Simulation summary

Within revPBE0, a W dopant on a Cd site (WCd) in cadmium indate [I4$_{1}$/amd] (1 in 4) (remark: doubtful: the moment doesn't fit the electron count, so bands are partly filled on this k-mesh) is found to have a computed widest gap near the Fermi level of 2.000 eV, a computed gap between filled and empty levels of 0.000 eV, a net spin moment of the cell of 2.25 μB and a largest spin moment on one atom of 1.056 μB.
Within PBEsol+D3(BJ), Li substituting for Zn (site 3 of 4) in BeZn4Te5 [R3m] (1 in 16) is found to have a computed widest gap near the Fermi level of 1.416 eV and a computed gap between filled and empty levels of 0.000 eV.
Within HSE, As substituting for O (site 7 of 8) in AgNb3O8 [Cm] (1 in 24) (remark: doubtful: the moment doesn't fit the electron count, so bands are partly filled on this k-mesh) is found to have a computed widest gap near the Fermi level of 1.405 eV, a computed gap between filled and empty levels of 0.000 eV, a net spin moment of the cell of 0.501 μB and a largest spin moment on one atom of 0.091 μB.
α-arsenic selenide was studied in HSE06+D3(BJ), where its computed widest gap near the Fermi level equals 1.736 eV and its computed gap between filled and empty levels equals 1.736 eV. In the lab, it shows a band gap of 2.1 eV (crystalline).
A Ca dopant on a Sr site (CaSr) in strontium orthostannate [P4$_{2}$/ncm] (1 in 8) was studied in DD-RSH-CAM, where its computed widest gap near the Fermi level equals 6.205 eV and its computed gap between filled and empty levels equals 6.205 eV. In the lab, undoped Sr2SnO4 (Cmce) shows an optical gap of 4.6 eV (roughly, at an unstated temperature, by optical absorption).
Within HSE, a neutral Sr-on-Hf antisite in SrHfO3 [R-3c] (40-atom cell) is found to have a computed widest gap near the Fermi level of 4.619 eV, a computed gap between filled and empty levels of 0.000 eV, a net spin moment of the cell of 2 μB and a largest spin moment on one atom of 0.255 μB. In experiments on undoped SrHfO3 (cubic perovskite, Pm-3m), the band gap is 6.1 eV.
Within evGW0@r²SCAN, Fe substituting for Zn (4-fold site) in Zn2TiO4 [P4322] (1 in 8) (remark: doubtful) is found to have a computed widest gap near the Fermi level of 2.809 eV. In the lab, undoped Zn2TiO4 (cubic inverse spinel, Fd-3m) shows an optical gap of 3.56 eV (direct Tauc plot, phase assigned within multiphase powder, diffuse reflectance Tauc plot).
A neutral O interstitial in CaBi2ZrO6 [R3] (30-atom cell) was studied in HSE, where its computed widest gap near the Fermi level equals 4.051 eV and its computed gap between filled and empty levels equals 4.051 eV.